* CaF2-type Ga₂Pt, pressurized to 6 GPa: r2SCAN density of states within about 0.2 eV of the Fermi level 0.338 states/eV per atom, mean Fermi velocity 11.71 10⁵ m/s, Drude plasma energy (mean over directions) 8.704 eV, resistivity times mean free path, ρλ (mean over directions) 7.915 10⁻¹⁶ Ω m²
* TlRbTe₂ (I4̄): r2SCAN energy of formation -0.65 eV per atom
* VScB₄ (P6/mmm): r2SCAN energy of formation -0.86 eV per atom
* RbHTeO₃ (P1̄): r2SCAN density 4.23 g/cm³, energy above competing phases 4 meV/atom, cohesive energy 3.67 eV/atom
* ThSbSe (P4/nmm): phonons alone in r²SCAN, at 300 K mean free path of electrons at 300 K in r2SCAN 8.7 nm
* HfCs₂F₆ (Fm3̄m), temperature: 300: Boltzmann equation in PET-MAD, on a structure that the potential relaxed and DFT didn't mean width of the phonons, as a share of their frequency, at 300 K by the Boltzmann equation in a learned potential 45.5 %
* CuNa₂CsO₂ (I4/mmm): r²SCAN+rVV10 density 4.39 g/cm³, energy above competing phases -8 meV/atom, cohesive energy 3.39 eV/atom
* MoVNaCl₆ (P312): PBE density 2.64 g/cm³, energy above competing phases 79 meV/atom, cohesive energy 3.62 eV/atom
* AlSr₃O₄F (I4/mcm): r2SCAN density 4.86 g/cm³, energy above competing phases -22 meV/atom, cohesive energy 5.71 eV/atom
* BiLiMg (F4̄3m): LDA energy of formation -0.33 eV per atom
* NaCuNiF6 (P21): r²SCAN+U volume 11.8 Å³ per atom
* SnAlLi₆ (P4/mmm): r2SCAN energy of formation -0.24 eV per atom
* B2 CoAl (Pm-3m): LDA (remark: without LO-TO splitting) top optical phonon 347 cm⁻¹
* CsAg3O4 (P4/mmm), no spin: r2SCAN density 5.40 g/cm³, cohesive energy 2.99 eV/atom, states at Fermi level 0.173 per eV per atom
* La3RhIn5 (P-62m): PBEsol density 7.83 g/cm³, states at Fermi level 0.59 per eV per atom
* KSn2S4 (C2/m): r2SCAN density 3.50 g/cm³, energy above competing phases 52 meV/atom, cohesive energy 3.45 eV/atom, states at Fermi level 0.33 per eV per atom
* CaHSBr (P6₃mc): HSE06 computed band gap 5.34 eV
* PbCl₂, two-dimensional crystal, bilayer, parallel stacking, Cl over Cl: LDA electron affinity 4.41 eV
* Os₂LaSi₂ (I4/mmm): r2SCAN spin polarisation of the current, negative for the minority spin 0.0 %
* CaMnO3 (Pnma), (100) surface, 7.9 Å film: LAK (remark: not the ground state) surface electron affinity 5.72 eV
* ZrSiC₂ (R3m), +2.25% axial strain along [0001] at fixed cross-section: PBEsol mean distance to the nearest neighbour 1.991 Å, shortest distance from C to its first shell of neighbours 1.927 Å, longest distance from C to its first shell of neighbours 2.124 Å
* Sn3Ge5 (P-43m): PET-OMAD-S (machine-learned potential) bulk modulus 52 GPa
* Mo₂Ti (I4/mmm): PBEsol (remark: without LO-TO splitting) top optical phonon 264 cm⁻¹
* RhGaO₃ (P6₃/mmc): r2SCAN volume 10.5 Å³ per atom
* Ga₂Th (I4₁/amd): PBE energy of formation -0.64 eV per atom [measured: formation enthalpy = -165.3 kJ/mol (298.15 K, high-temperature gallium solution calorimetry)]
* TlLiO (Pmmn): rev-vdW-DF2 density 7.45 g/cm³, energy above competing phases 10 meV/atom
* Ga₂NiSc (Cmcm): r2SCAN density 6.60 g/cm³, energy above competing phases -44 meV/atom, cohesive energy 4.28 eV/atom, states at Fermi level 0.37 per eV per atom
* AlLiP₂S₆ (P312): r²SCAN+rVV10 energy above competing phases 21 meV/atom
* Ti₂HfSe₆ (R3̄): r²SCAN+D4 density 5.87 g/cm³, states at Fermi level 0.042 per eV per atom
* B₃N₂Sb (I4̄m2): PBEsol computed band gap 0.00 eV
* antifluorite Na₂S: PBE0@PBE computed band gap 4.17 eV
* Ga₂InNAs₂ (P3m1): PBEsol lattice constant a 3.843 Å, lattice constant c 9.440 Å